Q: What does r²SCAN give for Co3Si (No. 221) (+0.75% biaxial strain in the (111) plane)?
A: The lowest optical phonon at the zone centre (negative if imaginary) is 190.1 cm⁻¹.

Experimentally, ZrO2 (monoclinic, P21/c) has a mean surface energy of 3.4 J/m² (surface enthalpy, anhydrous surface, averaged over facets, calorimetry on nanoparticles).
Task: estimate the r²SCAN+rVV10 result for the (11-1) surface of monoclinic ZrO2 (P21/c).
Answer: surface energy 1.4 J/m²

Q: What does r²SCAN give for Li2NpPuS4 (P2/m)?
A: The effective density of valence states at 300 K is 3.6e+19 per cm³, the distance to the next valence band of its spin is 0.37 eV and the distance to the valence top of the other spin is 2.22 eV.

Q: What does r²SCAN give for Na2Tl2IrO6 (C2/m)?
A: The states at the Fermi level per eV per atom of its element (Tl 6s) is 0.017, the states at the Fermi level per eV per atom of its element (Tl 6p) is 0.059, the states at the Fermi level per eV per atom of its element (Ir 5d) is 1.60 and the states at the Fermi level per eV per atom of its element (O 2p) is 0.16.

In experiments on Ta3N5 (Cmcm), a = 3.893, b = 10.264, c = 10.264 Å (diffraction, on the paper's own axes).
Q: What does r²SCAN+D3 give for anosovite-type Ta3N5?
A: The lattice constant a is 3.866 Å, the lattice constant b is 10.237 Å and the lattice constant c is 10.269 Å.

Task: estimate the r²SCAN + SOC result for electrons in H-phase Ti2CS (remark: The undoped crystal's own electrons and holes change the coefficient by 10 μV/K or more up to 10²¹ per cm³ at 300 K, up to 10²¹ at 600 K and up to 10²¹ at 900 K, and the second set's often at heavier doping and lower temperature too. Those values hang on the overlap, and on giving electrons and holes the same relaxation time. r2SCAN can close a real gap).
Answer: Seebeck coefficient at 600 K (doping 1e+18 per cm³) -29 μV/K, Seebeck coefficient at 600 K (doping 1e+19 per cm³) -29 μV/K, Seebeck coefficient at 600 K (doping 1e+20 per cm³) -30 μV/K and Seebeck coefficient at 600 K (doping 1e+21 per cm³) -37 μV/K

Q: What does r²SCAN give for U2RhC2 (No. 139)?
A: The plasma frequency is 2.69 eV, the rms Fermi velocity is 2.46 ×10⁵ m/s, the resistivity times mean free path is 20.0 ×10⁻¹⁶ Ω m², the lowest plasma frequency is 1.72 eV, the highest plasma frequency is 3.06 eV and the resistivity times mean free path along best axis is 17.0 ×10⁻¹⁶ Ω m².

Q: What does r²SCAN+rVV10 give for MnPS3(001) (No. 12) (3 S termination above P)?
A: The outer atoms move out from slab middle (S) is 0.01 Å.

Q: What does r²SCAN give for Sr2CoPtN (No. 123)?
A: The interband ε2 (3 eV) is 11 and the interband ε2 (5 eV) is 3.7.

Task: estimate the r²SCAN and r²SCAN+rVV10 result for K6HgSe4 (P63mc).
Answer: static permittivity 7

Q: What does r²SCAN+U give for Ni3Ti3Te2O16 (No. 8)?
A: The energy above hull is 123 meV/atom, the density is 5.02 g/cm³ and the formation energy with spin-orbit coupling is -1.830 eV/atom.

Task: estimate the r²SCAN result for Ba3Co4Ge4 (I-43m).
Answer: interband ε2 (3 eV) 10 and interband ε2 (5 eV) 7.5